{"compound": "ZrSiO4", "space_group": "I41/amd", "method": "r2SCAN", "average atomic volume at 300 K [Å³/atom]": 11.02, "ρ(300 K) [g cm⁻³]": 4.60, "static bulk modulus [GPa]": 223, "modulus of hydrostatic compression at a temperature of 0 K [GPa]": 218, "modulus of hydrostatic compression at a temperature of 300 K [GPa]": 217, "Cp at 300 K [J/(mol K)]": 100.2, "experiment": "volume = 10.90 Å³/atom (diffraction), density = 4.65 g/cm³ (zircon, specific gravity), bulk modulus = 224.9 GPa (zircon, single crystal, 300 K, single-crystal X-ray diffraction in diamond-anvil cell), heat capacity = 98.4 J/(mol K) (zircon, 298 K)"}
{"compound": "MnNbGe", "space_group": "Pnma", "method": "r2SCAN", "formation energy relative to the convex hull [meV atom⁻¹]": 16, "cohesive energy of the solid [eV per atom]": 4.93, "total density of states (TDOS) at EF [per eV per atom]": 0.51, "unrenormalised electronic heat capacity coefficient [mJ/(mol K²)]": 3.60, "ρ [g cm⁻³]": 8.10}
{"compound": "Pd₂Ta₅", "space_group": "I4/mmm", "method": "r2SCAN", "formation energy relative to the convex hull [meV atom⁻¹]": 2, "cohesive energy of the solid [eV per atom]": 7.08, "total density of states (TDOS) at EF [per eV per atom]": 0.79, "unrenormalised electronic heat capacity coefficient [mJ/(mol K²)]": 13.02, "ρ [g cm⁻³]": 15.52, "formation energy with SOC [eV per atom]": -0.230}
{"compound": "PtTl₂K₃O₆", "space_group": "C2/m", "method": "r2SCAN", "formation energy relative to the convex hull [meV atom⁻¹]": 70, "cohesive energy of the solid [eV per atom]": 3.55, "total density of states (TDOS) at EF [per eV per atom]": 0.31, "unrenormalised electronic heat capacity coefficient [mJ/(mol K²)]": 8.9, "ρ [g cm⁻³]": 7.33, "formation energy with SOC [eV per atom]": -1.088}
{"compound": "half-Heusler ZnLiAs", "method": "a learned potential, quasi-harmonic to first order, at constant pressure, without any electrons' part, on a structure that the potential relaxed and DFT didn't", "constant-pressure heat capacity at 300 K from a machine-learning potential [J/(mol K)]": 69.0}
{"compound": "Au₅Pd₅Ca₂", "space_group": "Pmmm", "method": "r2SCAN", "formation energy relative to the convex hull [meV atom⁻¹]": 0.0, "cohesive energy of the solid [eV per atom]": 3.98, "total density of states (TDOS) at EF [per eV per atom]": 0.34, "unrenormalised electronic heat capacity coefficient [mJ/(mol K²)]": 9.6, "ρ [g cm⁻³]": 11.49, "formation energy with SOC [eV per atom]": -0.499}
{"compound": "AlIn₆Mg₁₂", "space_group": "R3̄", "method": "r2SCAN", "formation energy relative to the convex hull [meV atom⁻¹]": 102, "cohesive energy of the solid [eV per atom]": 2.05, "total density of states (TDOS) at EF [per eV per atom]": 0.37, "unrenormalised electronic heat capacity coefficient [mJ/(mol K²)]": 16.5, "ρ [g cm⁻³]": 3.75}
{"compound": "Ta2V2C3", "space_group": "P-1", "method": "PBEsol+DMFT", "Sommerfeld constant [mJ/(mol K²)]": 10.521}